Simulation summary

CaCo2Pb2 (space group I4/mmm); PBEsol; formation energy 0.13 eV/atom
Ga4Cu3PtLa2 (space group P-4m2, #115); r2SCAN; bulk modulus 99 GPa
Sn4TeS7 (space group P3m1), +3% biaxial strain in the (0001) plane; r²SCAN+D3(BJ); lowest optical phonon at the zone centre (negative if imaginary) 68.47 cm⁻¹
NiCaGe2 (space group Cmcm, #63); r2SCAN; root mean square Fermi speed 0.63 ×10⁶ m/s; coupling weighted logarithmic mean phonon energy 14 meV; coupling weighted root mean square phonon energy 17 meV; lambda times mean square phonon energy 130 meV²; phonon energy below which half of lambda lies 13 meV; highest phonon energy 34 meV
zinc-blende CdTe (space group F-43m), Ga on Cd's site next to a vacancy of Cd; r2SCAN; binding energy (positive if they attract) (Ga_Cd(+1) + v_Cd(0) → Ga_Cd–v_Cd(+1)) 0.20 eV; binding energy (positive if they attract) (Ga_Cd(+1) + v_Cd(-2) → Ga_Cd–v_Cd(-1)) 0.63 eV
BiRu2Dy5 (space group I4/mcm, #140); r2SCAN; formation energy -0.56 eV/atom
Nb3C2 (space group P4/mbm, #127), on the lattice of Nb3B2; PBEsol (remark: without LO-TO splitting); highest zone-center phonon 514 cm-1
GaKOS (space group Pmc21, #26); r2SCAN; mean Bader basin volume (K) 20.9 Å³; mean Bader basin volume (Ga) 11.1 Å³; mean Bader basin volume (O) 17.4 Å³; mean Bader basin volume (S) 34.6 Å³
SbPO4 (space group Cmcm, #63); r2SCAN; electron effective mass 0.95 m_e
amorphous 88.3ZnO–11.7In2O3 (mol%); r²SCAN+rVV10 (remark: a learned potential made the glass); density 5.929 g/cm³; Young's modulus 93.810 GPa; mean coordination of the cations 4.378; mean bond length 2.025 Å; formation energy -1.578 eV/atom
(H3O)Cl·H2O (space group P21/c); r²SCAN+rVV10; energy above hull 2 meV/atom; cohesive energy 3.35 eV/atom; density 1.59 g/cm³ [experiment: density 1.46 g/cm³ (solid)]
V5Si (space group Cmmm); r2SCAN (remark: metallic, and in good metals electrons carry most of the heat); bulk over shear modulus 2.63; longitudinal sound speed 7.11 km/s; transverse sound speed 3.57 km/s; mean sound speed 4.01 km/s; Debye temperature 507 K; minimum lattice thermal conductivity 1.4 W/(m K)
BaSi7N10 (space group Pc); r2SCAN (remark: signs depend on the cell's orientation); piezoelectric strain coefficient (d11) -0.7 pC/N; piezoelectric strain coefficient (d12) 0.9 pC/N; piezoelectric strain coefficient (d13) -0.2 pC/N; piezoelectric strain coefficient (d15) -1.2 pC/N; piezoelectric strain coefficient (d24) 0.6 pC/N; piezoelectric strain coefficient (d26) -0.4 pC/N
β-Al0.75In0.25GaO3/β-(Al0.125Ga0.875)2O3 heterostructure, strained to β-Ga2O3 (−201); a dielectric-dependent hybrid with spin–orbit coupling; electron barrier from the first layer into the second -0.373 eV; computed first layer's gap 5.527 eV; computed second layer's gap 5.247 eV
LiSb4Se7 (space group P-3m1, #164); r²SCAN+rVV10, with independent particles; film's extinction coefficient k at 248 nm 2.81; film's refractive index n at 248 nm 1.16
chalcopyrite CdGeAs2 (space group I-42d); HSE06; computed band gap 0.52 eV [experiment: band gap 0.57 eV]